First-principles data

Q: What does GGA-PBEsol give for D03 GaFe₃ (at 4 GPa)?
A: The V/N is 11 Å3/atom.
Measurements on GaFe3 (Pm-3m) at ambient pressure find a volume of 12.67 Å³/atom (diffraction).

Q: What does r²SCAN give for Ru₂Ca₂C₃ (P2₁/c, monoclinic)?
A: The real part of the relative permittivity at 633 nm is 5.9 and the imaginary dielectric function ε2(633 nm) is 18.

Task: estimate the SOGGA result for Cd₂Zn₂SeS₂Te (Cm, monoclinic).
Answer: hole effective mass (harmonic mean over directions) 0.210 m_e

Task: estimate the r²SCAN result for Mg5Ga4Ge (P4/mmm).
Answer: imaginary part of the interband dielectric function at 3 eV 13 and imaginary part of the interband dielectric function at 5 eV 3.3

Q: What does r²SCAN give for MgO2 (Pa-3)?
A: The Mg-site Vzz is 0.22 ×10²¹ V/m², the Mg quadrupolar asymmetry parameter ηQ is 0.00, the Mg quadrupolar coupling constant CQ (absolute value) is 1.04 MHz, the maximum magnesium nuclear quadrupole resonance (NQR) frequency is 0.311 MHz, the O-site Vzz is 30.2 ×10²¹ V/m² and the O quadrupolar asymmetry parameter ηQ is 0.00.

Task: estimate the DFT-LDA result for IrRuMoO₆ (P3m1, trigonal).
Answer: density of states within about 0.2 eV of the Fermi energy 0.323 states/eV per atom, electron spin polarization in an energy window around EF -15.79 % and maximum local spin moment 1.488 Bohr magnetons

Q: What does r2SCAN + spin-orbit coupling give for electron carriers in ordered CuTe₀.₅Se₁.₅ (Cc, monoclinic) (remark: The undoped crystal's own electrons and holes change the coefficient by 10 μV/K or more up to 10¹⁹ per cm³ at 600 K and up to 10²⁰ at 900 K, and the second set's often at heavier doping and lower temperature too. Those values hang on the gap, and on giving electrons and holes the same relaxation time. r2SCAN usually makes a gap too narrow. HSE06 gives these bands a gap of 0.97 eV)?
A: The max. power factor/τ (Seebeck magnitude ≥ 100 μV/K, T = 300 K) is 5.6 ×10¹⁰ W/(m K² s).

Q: What does r2SCAN+U give for PtCoLa₂O₆ (R3̄, rhombohedral)?
A: The shear modulus is 56.8 GPa, the E-modulus is 154 GPa, the lateral contraction ratio ν is 0.35, the theoretical density is 8.32 g/cc, the bulk modulus −V(∂P/∂V) is 170 GPa and the universal anisotropy index A^U is 0.41.

Task: estimate the r2SCAN+D3(BJ) result for BiSbSe₂Te (R3̄m, rhombohedral).
Answer: CBM effective mass 0.13 m_e

Q: What does r²SCAN give for AlGaO₃ (Pna2₁, orthorhombic) (remark: signs depend on the cell's orientation)?
A: The electronic term of the EO tensor element r51 is -0.05 pm/V, the electronic term of the EO tensor element r23 is 0.08 pm/V, the electronic term of the EO tensor element r33 is -0.19 pm/V, the electronic term of the EO tensor element r42 is 0.08 pm/V and the electronic term of the EO tensor element r13 is -0.05 pm/V.

Task: estimate the r²SCAN result for Zr₃FeBa₂F₂₀ (P1, triclinic) (remark: the magnetic order is undecided).
Answer: largest atomic magnetic moment 3.06 Bohr magnetons, net magnetization 0.11 T and energetic preference for ferromagnetism over the lowest-lying alternative ordering 0.0 meV per magnetic atom

Task: estimate the HSE result for VNiFrF₆ (Imma, orthorhombic).
Answer: computed Eg (direct) 3.73 eV and computed band-gap energy (incl. SOC) 3.71 eV

Task: estimate the r²SCAN result for AgBO₂ (I4̄2d, tetragonal).
Answer: elastic tensor component C11 347 GPa, elastic tensor component C12 134 GPa, elastic tensor component C13 163 GPa, elastic tensor component C33 276 GPa, elastic tensor component C44 95.9 GPa and elastic tensor component C66 80.7 GPa

Task: estimate the PET-OMat-S (machine-learned potential) result for BiFe₄As (Imma, orthorhombic).
Answer: bulk elastic modulus 50 GPa

Task: estimate the r2SCAN+rVV10 result for PaNiBa₂S₅ (Cmc2₁, orthorhombic).
Answer: maximum sphere-projected spin moment 0.80 Bohr magnetons and energy change from the most favourable altermagnetic order to the most favourable competing order -36 meV per magnetic atom

Task: estimate the r2SCAN+rVV10 shifted to the HSE06 gap result for TcH₂Br₆ (C2/c, monoclinic).
Answer: computed absorption edge offset above Eg 0.04 eV, direct-transition absorption onset at α = 10 × 10⁴ cm⁻¹ 2.68 eV, α_direct at λ = 589 nm 0.00 per μm and ideal solar conversion efficiency of a 0.5 micron thick PV cell without phonon-assisted absorption 13.0 %